First-principles data

crystal  symmetry  system  observed  functional  result
Bi7ScTi6O24  #1  -  -  r2SCAN shifted to the HSE06 gap  direct absorption edge (α = 1 μm⁻¹) 4.20 eV; calculated absorption onset energy minus bandgap 0.62 eV; direct absorption edge (α = 10 μm⁻¹) 4.57 eV; α_dir(589 nm) 0.00 per μm; ideal solar cell efficiency η (thickness L = 0.5 μm, direct absorption) 0.0 %
Ti3Al  #59  -  Ti3Al (P63/mmc): Debye temperature 495 K (polycrystal, calorimetric, specific heat)  DFT (PBEsol)  shear sound speed (polycrystalline) 3.845 km s⁻¹; θD^el 504.0 K
Y3CuSiS7 (11-20)  #173  terminated by Y (out of YS) over Y, S (out of YS) and S, from the bulk band edges  -  r2SCAN meta-GGA  surface electron affinity 2.21 eV
CsNpO4  #14  -  -  r2SCAN meta-GGA  hull distance 0.0 meV/atom; crystal binding energy relative to isolated atoms 5.37 eV/atom; volumetric mass density 6.42 g cm⁻³; E_form (SOC) -2.685 eV/atom
GaAlAsP  R3m  -  -  r2SCAN meta-GGA  linear strain along a (%) per 1% increase in volume 0.34; relative change in cell parameter c (%) for a relative volume change of 1% 0.33
FePd3  #139  -  -  EAM (force field)  Hill-averaged shear modulus GH 55.85 GPa; E_VRH 153.2 GPa; c11 240.1 GPa; c12 178.3 GPa; c13 177.4 GPa; c33 237.0 GPa
WO3(001)/cubic HfO2(110)  -  -  -  r2SCAN+rVV10  interface separation energy 0.598 J m⁻²; d_min (film–substrate) 2.23 Å; interface dipole Δ 0.803 eV
Ta2Ir5Si  #25  -  -  r2SCAN meta-GGA  heat of formation -0.70 eV/atom
Mo0.25W0.75S2 on WS2  -  -  -  r2SCAN+rVV10  areal binding energy 17.97 meV/Å^2; interlayer separation 3.413 Å; interface dipole Δ 0.014 eV
La2GaN3  #15  -  -  r2SCAN+rVV10  modulus of elasticity in shear 67 GPa; Young's modulus 173 GPa
BaNb2O6  #55  Nb vacancy  -  HSE06 hybrid DFT  (+3/+2) CTL above the VBM 0.96 eV; (+3/+2) CTL below the CBM 3.12 eV; (0/-2) CTL above the VBM 2.00 eV; (0/-2) CTL below the CBM 2.08 eV; (-2/-5) CTL above the VBM 2.00 eV; (-2/-5) CTL below the CBM 2.08 eV
MgAl  #88  -  -  r2SCAN meta-GGA  abs(CQ) for Al 2.34 MHz; position of the highest-frequency peak in the aluminum NQR spectrum 0.641 MHz